r2SCAN meta-GGA gives tetragonal Nb5Rh4Cu [P4/mmm] an interband contribution to ε_2 at 0.5 eV of 109, an interband contribution to ε_2 at 0.75 eV of 54, an interband contribution to ε_2 at 1 eV of 30, an interband contribution to ε_2 at 1.25 eV of 24, an interband contribution to ε_2 at 1.5 eV of 24 and an interband contribution to ε_2 at 2 eV of 31.
r²SCAN+U predicts that calcite-type MnCO3 has a net magnetization of 0.00 Bohr magnetons per atom.
r2SCAN meta-GGA predicts that a (111)-oriented orthorhombic Ba2CuSn3 surface [Fmmm] has a work function Φ of 3.11 eV.
HSE06 hybrid DFT gives the Sn_C defect in 3C-SiC a zero-phonon line for electron capture in charge state +1 of 1.27 eV, a relaxation energy for electron capture in charge state +1 of 0.43 eV, a mean energy of the phonons coupled to electron capture by a center of charge +1 of 79 meV, a Huang–Rhys factor S (lower bound, electron capture, q = +1) of 5.4, a classical barrier for nonradiative electron capture in the +1 charge state of 0.42 eV and a vertical emission energy for radiative electron capture by the +1 state of 0.84 eV.
r2SCAN meta-GGA predicts that orthorhombic Sr7In3N2 [Cmmm] has an indium 5s occupation number per atom of 1.6, a barycentre of the filled part of the In 5s band referenced to the Fermi energy of -4.95 eV, an indium 5p occupation number per atom of 3.0, a barycentre of the filled part of the In 5p band referenced to the Fermi energy of -0.87 eV, a nitrogen 2p occupation number per atom of 4.9 and a barycentre of the filled part of the N 2p band referenced to the Fermi energy of -1.43 eV.
PBEsol+D3 predicts that cubic HgTe [F-43m] has an average volume per atom of 33.4 Å3/atom. In experiments on it, the volume is 33.70 Å³/atom (diffraction).
HSE06 hybrid DFT predicts that In migration by the interstitial mechanism in HfZrO4 [Pc] (ordered ferroelectric, charge +1) has a barrier to migration in the [1 0 0] direction of 1.36 eV.
r²SCAN+U gives RbNp(PO4)2 [C2/m] an average volume per atom of 17.0 Å3/atom.